Computed values

With r2SCAN+rVV10, we obtain for a sheet of MgSnO2 [Pmm2] (2 layers) a theoretical E_gap of 1.8 eV. With HSE06+D3(BJ), we obtain for CdSrAsI [No. 166] a theoretical E_gap of 1.6 eV. Calculations on PtGaS [P21/c] with HSE06 yield a theoretical E_gap of 0.0 eV. Calculations on CsNaCdO2 (cesium sodium cadmium oxide) [No. 15] with DD-r2SCANH yield a theoretical E_gap of 3.8 eV. With PBEsol, we obtain for PtNiAl2 [I-4m2] a theoretical E_gap of 0.0 eV. With HSE06, we obtain for AgCuIn2Bi2 intermetallic [No. 22] a theoretical E_gap of 0.0 eV. Calculations on Sr2TeCl2 [R-3m] with LDA yield a theoretical E_gap of 2.5 eV. Calculations on the (110) surface of ScPdNiGa [F-43m] (6.5 Å film) with HSE06 yield a theoretical E_gap of 0.0 eV. With HSE06, we obtain for LiCuBr2 (lithium copper bromide) [No. 122] a theoretical E_gap of 3.5 eV. With HSE06, we obtain for Sc2S3 [C2/m] a theoretical E_gap of 1.7 eV. Experiment gives Sc2S3 (Fddd) a band gap of 2.53 eV (powder, diffuse reflection spectroscopy). With HSE06, we obtain for ThCaRbCsSe4 [No. 10] a theoretical E_gap of 2.8 eV. With r2SCAN, we obtain for VNiIr2 intermetallic [No. 123] a theoretical E_gap of 0.0 eV. With PBEsol+DMFT, we obtain for Fe3Cu intermetallic [No. 194] a theoretical E_gap of 0.0 eV. Calculations on Ba2AlCr2F11 (barium aluminum chromium fluoride) [No. 145] with HSE06 yield a theoretical E_gap of 4.7 eV. Calculations on TiNi2Pb intermetallic [No. 225] with HSE06 yield a theoretical E_gap of 0.0 eV. Calculations on HgZn4SeTe4 [Cm] (+1.5% biaxial strain in the (001) plane, other dimensions held) with DSH yield a theoretical E_gap of 1.5 eV. With HSE03, we obtain for Fe2MnPdNi4 intermetallic [No. 123] a theoretical E_gap of 0.0 eV. Calculations on GaAl3P4 (gallium aluminum phosphide) [No. 215] with HSE06 yield a theoretical E_gap of 2.3 eV. Calculations on Al2InGa2As5 (aluminum indium gallium arsenide) [No. 8] (under biaxial strain of -2.4% in the (010) plane) with HSE06 yield a theoretical E_gap of 1.6 eV. Calculations on K2LaNb5O15 [P4/mbm] (-2.4% biaxial strain in the (001) plane) with HSE06 yield a theoretical E_gap of 3.3 eV. With r2SCAN+U, we obtain for LaMnHfO5 [P21/c] a theoretical E_gap of 1.6 eV. With DD-RSH-CAM with spin-orbit coupling, we obtain for scheelite WSrO4 a theoretical E_gap of 7.9 eV. Calculations on Ba3EuI8 (barium europium iodide) [No. 139] with HSE06 yield a theoretical E_gap of 3.5 eV. With HSE06, we obtain for Ag2Se (silver selenide) [No. 12] a theoretical E_gap of 2.2 eV. In experiments on Ag2Se (β), the band gap is 0.07 eV. Calculations on NbCo4In intermetallic [No. 216] with r2SCAN yield a theoretical E_gap of 0.0 eV. Calculations on Sr2IrTaO6 (strontium iridium tantalum oxide) [No. 14] with HSE06 yield a theoretical E_gap of 3.2 eV. Calculations on YbFe2O4 [C2/m] with HSE06 yield a theoretical E_gap of 0.0 eV. As measured, YbFe2O4 (R-3m) has an optical gap of 0.1 eV (approximate, linear extrapolation of absorption edge, epitaxial film on YSZ, optical absorption). With r2SCAN, we obtain for NaSmUO5 (sodium samarium uranium oxide) [No. 14] (remark: 4f levels left out) a theoretical E_gap of 1.7 eV. Calculations on Ba5AlI5 (barium aluminum iodide) [No. 12] with r2SCAN+rVV10 yield a theoretical E_gap of 0.0 eV. With r2SCAN, we obtain for NiSrSO6 [No. 149] (+1% biaxial strain in (0001), no Poisson relaxation) a theoretical E_gap of 1.5 eV. Calculations on CuNiPtO4 (copper nickel platinum oxide) [No. 74] with HSE06 yield a theoretical E_gap of 1.1 eV. With HSE06, we obtain for GeTeS [No. 14] a theoretical E_gap of 1.6 eV.